DFT results

r²SCAN+U gives Mo(S2O5)(SO4) in Cc a mean atomic spin moment of molybdenum including its induced spin density of 2 Bohr magnetons.

r²SCAN+rVV10 gives MgSb₂Te₄ in #166 a V/N of 31.2 A^3/atom.

r²SCAN+rVV10 gives hexagonal Ti₂AlC(0001) on top of hexagonal TaSi₂(0001) an interfacial work of separation of 4.86 J m-2, a minimum interfacial distance of 2.49 angstrom and a contact potential difference Φ(film) − Φ(substrate) of 0.46 eV.

r²SCAN predicts that MgBe₂N₂ in #164 has a V/N of 7.6 A^3/atom. When MgBe2N2 (P-3m1) is measured, the volume is 7.70 Å³/atom (diffraction).